DFT results

* GaAgIBr3 (P1): DFT-HSE06 calculated least direct gap 3.76 eV, calculated band gap with spin-orbit coupling 3.59 eV, calculated least direct gap with spin-orbit coupling 3.59 eV
* BaP2TeO8 (C2/m): DFT-HSE06 calculated least direct gap 4.28 eV, calculated band gap with spin-orbit coupling 4.08 eV, calculated least direct gap with spin-orbit coupling 4.15 eV
* Pt3PdSe8 (R-3m): DFT-HSE06 calculated least direct gap 0.73 eV, calculated band gap with spin-orbit coupling 0.07 eV, calculated least direct gap with spin-orbit coupling 0.66 eV
* AlTeI (C2/m): DFT-HSE06 calculated least direct gap 2.43 eV, calculated band gap with spin-orbit coupling 2.13 eV, calculated least direct gap with spin-orbit coupling 2.14 eV
* CsLiTiO3 (Cmcm): DFT-HSE06 calculated least direct gap 5.18 eV, calculated band gap with spin-orbit coupling 5.06 eV
* Cs3B13H16 (P23): DFT-HSE06 calculated least direct gap 6.15 eV, calculated band gap with spin-orbit coupling 6.15 eV
* AlZn2LiSe4 (I-42m): DFT-HSE06 calculated least direct gap 3.06 eV, density 4.33 g/cm³, energy above competing phases 5 meV/atom
* Ba2GeP2 (P21/c): HSE06+D3 calculated least direct gap 1.17 eV, density 4.86 g/cm³, energy above competing phases -23 meV/atom
* MgPbNa2O4 (P2/m): DFT-HSE06 calculated least direct gap 2.82 eV, calculated band gap with spin-orbit coupling 2.73 eV, calculated least direct gap with spin-orbit coupling 2.83 eV
* C24H16Cu2FeI4N8 (P-1): r²SCAN+rVV10 calculated least direct gap 1.86 eV, calculated band gap with spin-orbit coupling 1.84 eV
* Y3AgO6 (P-1): DFT-HSE06 calculated least direct gap 2.62 eV, calculated band gap with spin-orbit coupling 2.47 eV
* α-GaPO4 (P3121): DFT-HSE06 calculated least direct gap 6.80 eV, calculated band gap with spin-orbit coupling 6.68 eV [measured: band gap = 7.1 eV]